Calculations on Ba2TcSi7O18 [P312] with r²SCANh (remark: the magnetic order is undecided) yield a largest atomic magnetic moment of 1.77 Bohr magnetons, a magnetization of 0.10 T and an energy change from FM to the most stable non-FM ordering of 0.0 meV per magnetic atom.
Calculations on hexagonal DyFeO3 [P6_3cm] with DFT-r2SCAN (remark: 4f moments left out) yield a largest atomic magnetic moment of 3.70 Bohr magnetons, a magnetization of 0.00 T and an energy change from FM to the most stable non-FM ordering of -203 meV per magnetic atom. In experiments on DyFeO3 (orthorhombically distorted perovskite, Pnma), the saturation magnetisation is 0.01281 T.
Calculations on La2 Rh1 [R-3m] with DFT-r2SCAN (remark: the magnetic order is undecided) yield a largest atomic magnetic moment of 0.04 Bohr magnetons, a magnetization of 0.05 T and an absolute DOS spin polarization at E_F of 2 %.
Calculations on CoNiPd2Cu [I4mm] with DFT-r2SCAN yield a largest atomic magnetic moment of 2.16 Bohr magnetons, a magnetization of 0.58 T, an absolute DOS spin polarization at E_F of 61 % and an energy change from FM to the most stable non-FM ordering of 4 meV per magnetic atom.
With DFT-r2SCAN, we obtain for Al1 Ca3 Co5 Si6 [Pmm2] (remark: the magnetic order is undecided) a largest atomic magnetic moment of 0.24 Bohr magnetons, a magnetization of 0.01 T, an absolute DOS spin polarization at E_F of 11 % and an energy change from FM to the most stable non-FM ordering of 0.0 meV per magnetic atom.
Calculations on pyrochlore Bi2Ru2O7 with DFT-r2SCAN yield a largest atomic magnetic moment of 0.97 Bohr magnetons, a magnetization of 0.00 T, an absolute DOS spin polarization at E_F of 0.00 % and an energy change from FM to the most stable non-FM ordering of -79 meV per magnetic atom.
Calculations on B4 Ni3 O10 Zn1 [P1] with r²SCAN+U yield a largest atomic magnetic moment of 1.72 Bohr magnetons, a magnetization of 0.00 T and an energy change from FM to the most stable non-FM ordering of -3 meV per magnetic atom.
With r²SCAN+rVV10, we obtain for Na1 S2 Yb1 [R-3m] a largest atomic magnetic moment of 0.77 Bohr magnetons, a magnetization of 0.00 T, an absolute DOS spin polarization at E_F of 0.00 % and an energy change from FM to the most stable non-FM ordering of -9 meV per magnetic atom. Measurements on Na1 S2 Yb1 (R-3m) find a saturation moment per atom of 0.4 μB (in a saturating field, in the basal plane, high-field magnetization).
Calculations on Au2GeMoO6 [P3] with DFT-r2SCAN (remark: the magnetic order is undecided) yield a largest atomic magnetic moment of 0.47 Bohr magnetons, a magnetization of 0.00 T, an absolute DOS spin polarization at E_F of 54 % and an energy change from FM to the most stable non-FM ordering of 0.0 meV per magnetic atom.
With DFT-r2SCAN, we obtain for AgCrSe2 [R3m] a largest atomic magnetic moment of 2.93 Bohr magnetons, a magnetization of 0.00 T and an energy change from FM to the most stable non-FM ordering of -2 meV per magnetic atom. Experiment gives it an ordered moment of 2.53 μB (for Cr, at 1.5 K, by neutron diffraction, on a powder) and a saturation moment per atom of 0.7 μB (hexagonal delafossite-type, polar R3m, single crystal, in a saturating field, pulsed-field magnetization).
Calculations on O5 Ru2 Zr1 [P2_1/c] with DFT-r2SCAN yield a largest atomic magnetic moment of 1.02 Bohr magnetons, a magnetization of 0.00 T, an absolute DOS spin polarization at E_F of 0.00 % and an energy change from FM to the most stable non-FM ordering of -22 meV per magnetic atom.
Calculations on C1 Ir1 Y3 [Cmcm] with DFT-r2SCAN (remark: the magnetic order is undecided) yield a largest atomic magnetic moment of 0.05 Bohr magnetons, a magnetization of 0.03 T and an absolute DOS spin polarization at E_F of 10 %.
With DFT-r2SCAN, we obtain for Sn1 V3 [Cmcm] a largest atomic magnetic moment of 1.34 Bohr magnetons, a magnetization of 0.10 T, an absolute DOS spin polarization at E_F of 24 % and an energy change from FM to the most stable non-FM ordering of -41 meV per magnetic atom.
With DFT-HSE06, we obtain for BaFeF4 [Cmc21] a largest atomic magnetic moment of 3.43 Bohr magnetons, a magnetization of 0.00 T and an energy change from FM to the most stable non-FM ordering of -19 meV per magnetic atom. Experimentally, it has an ordered moment of 4.2 μB (for Fe).
Calculations on Mn2Fe7Si3 [Cmcm] with DFT-r2SCAN yield a largest atomic magnetic moment of 2.89 Bohr magnetons, a magnetization of 1.87 T, an absolute DOS spin polarization at E_F of 7 % and an energy change from FM to the most stable non-FM ordering of 38 meV per magnetic atom.
With r²SCAN+rVV10, we obtain for Pu2Rh2Bi [P4/mbm] (remark: the magnetic order is undecided) a largest atomic magnetic moment of 4.58 Bohr magnetons, a magnetization of 0.00 T, an absolute DOS spin polarization at E_F of 0.00 % and an energy change from FM to the most stable non-FM ordering of -1 meV per magnetic atom.
Calculations on La3 Mn4 Sn4 Sr1 [P4/nmm] with DFT-r2SCAN yield a largest atomic magnetic moment of 4.19 Bohr magnetons, a magnetization of 0.00 T, an absolute DOS spin polarization at E_F of 0.00 % and an energy change from FM to the most stable non-FM ordering of -119 meV per magnetic atom.
Calculations on Bi2 Cr1 S6 Sb1 [P2_1/c] with r²SCAN+rVV10 (remark: the magnetic order is undecided) yield a largest atomic magnetic moment of 2.74 Bohr magnetons, a magnetization of 0.15 T and an energy change from FM to the most stable non-FM ordering of 0.0 meV per magnetic atom.
Calculations on Cd3 Ni2 O7 Sn1 [R-3m] with r²SCAN+U yield a largest atomic magnetic moment of 1.50 Bohr magnetons, a magnetization of 0.00 T and an energy change from FM to the most stable non-FM ordering of -80 meV per magnetic atom.
With r²SCAN+rVV10, we obtain for NbMo3O11 [P21/c] a largest atomic magnetic moment of 0.17 Bohr magnetons, a magnetization of 0.03 T and an absolute DOS spin polarization at E_F of 11 %.
With r²SCAN+rVV10, we obtain for Al1 Fe2 Sb1 [P2_1] a largest atomic magnetic moment of 2.32 Bohr magnetons, a magnetization of 0.00 T, an absolute DOS spin polarization at E_F of 0.00 % and an energy change from FM to the most stable non-FM ordering of -36 meV per magnetic atom.
With DFT-r2SCAN, we obtain for Sr7Ru2O12 [Pbam] a largest atomic magnetic moment of 1.58 Bohr magnetons, a magnetization of 0.00 T and an energy change from FM to the most stable non-FM ordering of -21.7 meV per magnetic atom.
With r²SCAN+U+rVV10, we obtain for Cl1 Co2 F3 [P2/m] (remark: the magnetic order is undecided) a largest atomic magnetic moment of 2.65 Bohr magnetons, a magnetization of 0.00 T and an energy change from FM to the most stable non-FM ordering of -6 meV per magnetic atom.
Calculations on Ga2 Mn3 Ni6 Ru1 Sc6 [C2/m] with DFT-r2SCAN (remark: the magnetic order is undecided) yield a largest atomic magnetic moment of 3.09 Bohr magnetons, a magnetization of 0.13 T, an absolute DOS spin polarization at E_F of 3 % and an energy change from FM to the most stable non-FM ordering of -176 meV per magnetic atom.
Calculations on Sr7W16SbO48 [P1] with r²SCAN+U (remark: the magnetic order is undecided) yield a largest atomic magnetic moment of 0.84 Bohr magnetons, a magnetization of 0.19 T and an energy change from FM to the most stable non-FM ordering of 0.0 meV per magnetic atom.
Calculations on Bi2 Cu1 In1 O6 [P1] with r²SCAN+rVV10 yield a largest atomic magnetic moment of 0.54 Bohr magnetons, a magnetization of 0.00 T and an energy change from FM to the most stable non-FM ordering of -117 meV per magnetic atom.
Calculations on Co1 Ni2 [P-3m1] with DFT-r2SCAN yield a largest atomic magnetic moment of 1.99 Bohr magnetons, a magnetization of 1.21 T, an absolute DOS spin polarization at E_F of 72 % and an energy change from FM to the most stable non-FM ordering of 29 meV per magnetic atom.
Calculations on Cu1 Hf15 O32 [P1] with DFT-r2SCAN (remark: the magnetic order is undecided) yield a largest atomic magnetic moment of 1.00 Bohr magnetons, a magnetization of 0.07 T and an energy change from FM to the most stable non-FM ordering of 0.0 meV per magnetic atom.
Calculations on Ag2 O5 Ru1 Sc1 [P1] with DFT-r2SCAN (remark: the magnetic order is undecided) yield a largest atomic magnetic moment of 1.31 Bohr magnetons, a magnetization of 0.00 T and an absolute DOS spin polarization at E_F of 34 %.
Calculations on CaMnHf2Se6 [P212121] with DFT-r2SCAN (remark: the magnetic order is undecided) yield a largest atomic magnetic moment of 4.36 Bohr magnetons, a magnetization of 0.00 T and an energy change from FM to the most stable non-FM ordering of -3 meV per magnetic atom.
With r²SCAN+U, we obtain for Al1 Cr2 Li1 O8 V2 [Cmc2_1] (remark: the magnetic order is undecided) a largest atomic magnetic moment of 2.36 Bohr magnetons, a magnetization of 0.51 T and an energy change from FM to the most stable non-FM ordering of -33 meV per magnetic atom.
With r²SCAN+rVV10, we obtain for Ni1 Sc1 Se1 [Pnma] (remark: the magnetic order is undecided) a largest atomic magnetic moment of 0.09 Bohr magnetons, a magnetization of 0.05 T, an absolute DOS spin polarization at E_F of 1 % and an energy change from FM to the most stable non-FM ordering of 0.0 meV per magnetic atom.